- In7Te10 (R32, hexagonal axes, Z = 6, diffraction): cell volume (experimental) 3623 Å³
- NaFePO4F (Pbcn, Z = 8, 293 K, diffraction): cell volume (experimental) 823.8 Å³
- BaHI (PbFCl type, P4/nmm, Z = 2): cell volume (experimental) 183.4 Å³
- PbF2 (cotunnite (alpha), Pnma, Z = 4, powder, 300 K, Pnma setting, x-ray diffraction): cell volume (experimental) 192.5 Å³
- Bi2Ru2O7 (pyrochlore, Fd-3m, 88 atoms per cell, powder, diffraction): cell volume (experimental) 1091 Å³
- NaAlH4 (I41/a, Z = 4): cell volume (experimental) 286 Å³
- La3FeGaS7 (P63, 24 atoms per cell, 173 K, X-ray diffraction): cell volume (experimental) 540.4 Å³
- Hg2Pt (P4/mmm, Z = 1, diffraction): cell volume (experimental) 63.99 Å³
- C4H8O5N2 (Pnma, Z = 4, 230 K, diffraction): cell volume (experimental) 699.8 Å³
- Ba3GeI2 (Fddd, 96 atoms per cell, diffraction): cell volume (experimental) 4196 Å³
- LiCoO2 (α-NaFeO2 type, R-3m, hexagonal axes, Z = 3): cell volume (experimental) 96.82 Å³
- Mo2Ni3P (MgZn2 type, P63/mmc, 12 atoms per cell, X-ray diffraction): cell volume (experimental) 144.7 Å³
- KAlH6O2F6 (Pa-3, Z = 4, diffraction): cell volume (experimental) 646.6 Å³
- Tb16B4Br23 (C2/m, Z = 2, diffraction): cell volume (experimental) 2430 Å³
- V3Pb5ClO12 (P63/m, 42 atoms per cell, diffraction): cell volume (experimental) 676.5 Å³
- Li2ZrTeO6 (R3, hexagonal axes, Z = 3, diffraction): cell volume (experimental) 320.8 Å³